Simulation summary

Q: What does HSE06 give for Mg2CdAs2 (P3m1)?
A: The atomic volume is 22 A^3/atom.

In the lab, SnS (Pnma) shows a volume of 24.54 Å³/atom (diffraction).
Q: What does r2SCAN+rVV10 give for alpha-SnS (Pnma)?
A: The atomic volume is 24 A^3/atom.

Task: estimate the r2SCAN+U result for K5Lu6VO13 (P-6m2).
Answer: atomic volume 15 A^3/atom

Task: estimate the HSE06+D3 result for (Br2)(Cl2)(ICl3) (P1).
Answer: atomic volume 31 A^3/atom

Task: estimate the HSE06 result for Ga3O3(AsO4) (R3m).
Answer: atomic volume 12 A^3/atom

Q: What does r2SCAN give for TiAgAl2 (I-4m2)?
A: The atomic volume is 16 A^3/atom.

Q: What does PBE give for Hf2WCN2 (P3m1)?
A: The atomic volume is 12 A^3/atom.

Q: What does r2SCAN+D4 give for (HF)(ClF) (Cmc2_1)?
A: The atomic volume is 15 A^3/atom.